First-principles data

Within r²SCAN, Mn2Zr2CSn2 (I4/mmm) (remark: doubtful) is found to have a ΔH_f of -0.5 eV per atom.

cubic LuWF6 (lutetium tungsten fluoride) (Fm-3m) was studied in PBEsol, where its ΔH_f equals -2.8 eV per atom.

Sc6SiGeS4 (Pmmn) (2 + 2 superlattice) was studied in TM (remark: doubtful: it includes the strain energy of another functional's geometry), where its ΔH_f equals -1.6 eV per atom.

Within r²SCAN, tetragonal intermetallic W2CoIr (P4/mmm) is found to have a ΔH_f of -0.1 eV per atom.

B2 TiCo (Pm-3m) was studied in revPBE, where its ΔH_f equals -0.4 eV per atom. Measurements on it find a formation enthalpy of -0.428 eV/atom (298 K, direct synthesis calorimetry).

monoclinic Ag2In2SiS6 (Cc) was studied in r²SCAN, where its ΔH_f equals -0.6 eV per atom.

orthorhombic ordered LaIn1.5Al0.5 (Fmmm) was studied in r²SCAN, where its ΔH_f equals -0.6 eV per atom.

rhombohedral intermetallic FeCu2Al4 (R-3m) was studied in r²SCAN, where its ΔH_f equals -0.3 eV per atom.

monoclinic VCrGe2 (vanadium chromium germanide) (Cm) was studied in r²SCAN, where its ΔH_f equals -0.1 eV per atom.

YIn(BO3)2 (R-3) was studied in r2SCANh, where its ΔH_f equals -2.8 eV per atom.

Within r²SCAN, rhombohedral Ba6Ga5N (barium gallium nitride) (R-3c) is found to have a ΔH_f of -0.6 eV per atom.

Pd2Te (P63/mmc) was studied in r2SCAN+rVV10 (remark: doubtful: it includes the strain energy of another functional's geometry), where its ΔH_f equals -0.2 eV per atom.

trigonal RaSrPd2O6 (radium strontium palladium oxide) (P3m1) was studied in r2SCAN+D3(BJ), where its ΔH_f equals -1.6 eV per atom.

Within r²SCAN, orthorhombic Mn5Fe2S8 (manganese iron sulfide) (Aea2) is found to have a ΔH_f of -0.9 eV per atom.

tetragonal intermetallic Co4Pd4PtRu4 (I4/m) was studied in PET-OMat-S (machine-learned potential), where its ΔH_f equals 0.1 eV per atom.

orthorhombic Ba7Sn3O2 (barium tin oxide) (Cmmm) was studied in r²SCAN, where its ΔH_f equals -1.4 eV per atom.

Within r²SCAN, orthorhombic TaMn2Co3Sb3 (tantalum manganese cobalt antimonide) (Imm2) is found to have a ΔH_f of -0.2 eV per atom.

Within PET-OMat-S (machine-learned potential), tetragonal intermetallic W3Ni4 (I4/mmm) is found to have a ΔH_f of 0.0 eV per atom.

Within r2SCAN+rVV10, monoclinic Ca2HfZrSb4 (calcium hafnium zirconium antimonide) (P2/m) is found to have a ΔH_f of -1.0 eV per atom.

Within WC, hexagonal intermetallic WMo2Ru3 (P-6m2) (remark: doubtful: it includes the strain energy of another functional's geometry) is found to have a ΔH_f of 0.1 eV per atom.

A15 Mo3Sn was studied in r2SCAN-L, where its ΔH_f equals 0.1 eV per atom.

Within r2SCAN+rVV10, tetragonal CaMgTe2Mo2O12 (P-4) is found to have a ΔH_f of -2.2 eV per atom.

Li4FeTaO6 (C2) was studied in r2SCAN+U, where its ΔH_f equals -2.5 eV per atom.

Within r²SCAN, a randomly mixed alloy of Pt2Al2.25In0.75 (P-3m1) is found to have a ΔH_f of -0.9 eV per atom.

cubic intermetallic ZrRhNiIn (F-43m) was studied in HSE06, where its ΔH_f equals -0.7 eV per atom.

monoclinic Sc2GeTe4 (C2/m) was studied in r2SCAN+rVV10, where its ΔH_f equals -1.0 eV per atom.

monoclinic Ti3O5 (titanium oxide) (C2/m) was studied in r2SCAN+U, where its ΔH_f equals -3.2 eV per atom. Experiment gives it a formation enthalpy of -2459.4 kJ/mol (298 K).

monoclinic CsKLiH3 (cesium potassium lithium hydride) (P21/m) was studied in r²SCAN, where its ΔH_f equals -0.3 eV per atom.

RuCoNi2Si8 (R-3m) was studied in PBEsol, where its ΔH_f equals -0.5 eV per atom.

Within r²SCAN, tetragonal La5IrSe4 (lanthanum iridium selenide) (I4/mmm) is found to have a ΔH_f of -2.0 eV per atom.

Within r²SCAN, cubic intermetallic MgHfCuZn (F-43m) is found to have a ΔH_f of -0.2 eV per atom.

Within r²SCAN, rhombohedral intermetallic Rh4CuAl3 (R-3m) is found to have a ΔH_f of -0.9 eV per atom.